{"compound": "ZnSnSbAs", "space_group": "R3m", "method": "HSE06 hybrid DFT", "computed direct band gap [eV]": 0.66, "computed band gap with SOC [eV]": 0.24, "computed direct gap E_g,dir with spin-orbit coupling included [eV]": 0.49}
{"compound": "lawrencite (iron(II) chloride)", "method": "PBE+U", "computed direct band gap [eV]": 2.98}
{"compound": "Rb2Sc4O7", "space_group": "P-31m", "method": "r2SCAN meta-GGA", "computed direct band gap [eV]": 4.91}
{"compound": "LiGa3As2Se2", "space_group": "P-4m2", "method": "r²SCAN+rVV10", "computed direct band gap [eV]": 1.26}
{"compound": "Li2SnTeO6", "space_group": "Pnn2", "experiment": "band gap = 4.0 eV", "method": "GW (G₀W₀@r²SCAN)", "computed direct band gap [eV]": 5.04, "Z factor at the valence band edge": 0.78, "renormalisation factor Z at the conduction-band minimum": 0.83, "computed band gap with SOC [eV]": 5.05, "computed direct gap E_g,dir with spin-orbit coupling included [eV]": 5.05}
{"compound": "TbHoCl6", "space_group": "C2", "method": "HSE06 hybrid DFT", "remark": "4f levels left out", "computed direct band gap [eV]": 6.08}
{"compound": "RhPuF6", "space_group": "R-3", "method": "HSE06 hybrid DFT", "computed direct band gap [eV]": 2.54}
{"compound": "K3Ba2OsO6", "space_group": "C2/m", "method": "HSE06 hybrid DFT", "computed direct band gap [eV]": 2.76}
{"compound": "Cr4SiS8", "space_group": "F-43m", "method": "r²SCAN+U", "computed direct band gap [eV]": 1.49}
{"compound": "Cs2SiTe2Se", "space_group": "C2/m", "method": "HSE06 hybrid DFT", "computed direct band gap [eV]": 2.53, "computed band gap with SOC [eV]": 2.41, "computed direct gap E_g,dir with spin-orbit coupling included [eV]": 2.41}
{"compound": "KYbAsO4", "space_group": "R-3", "method": "HSE06 hybrid DFT", "computed direct band gap [eV]": 1.27, "computed band gap with SOC [eV]": 0.73, "computed direct gap E_g,dir with spin-orbit coupling included [eV]": 0.73}
{"compound": "K2Pb2S3", "space_group": "I213", "method": "HSE06 hybrid DFT", "computed direct band gap [eV]": 2.27, "computed band gap with SOC [eV]": 1.49, "computed direct gap E_g,dir with spin-orbit coupling included [eV]": 1.56}
{"compound": "Y2Cu2O5", "space_group": "Pna21", "method": "r2SCAN meta-GGA", "computed direct band gap [eV]": 1.45}
{"compound": "NaTl2NpS4", "space_group": "P2/m", "method": "HSE06 hybrid DFT", "computed direct band gap [eV]": 0.73}
{"compound": "CsMgBi", "space_group": "P63/mmc", "method": "HSE06 hybrid DFT", "computed direct band gap [eV]": 0.63}
{"compound": "perovskite SrHfS3", "space_group": "Pnma", "method": "HSE06 hybrid DFT", "computed direct band gap [eV]": 2.32, "computed band gap with SOC [eV]": 2.22, "computed direct gap E_g,dir with spin-orbit coupling included [eV]": 2.22}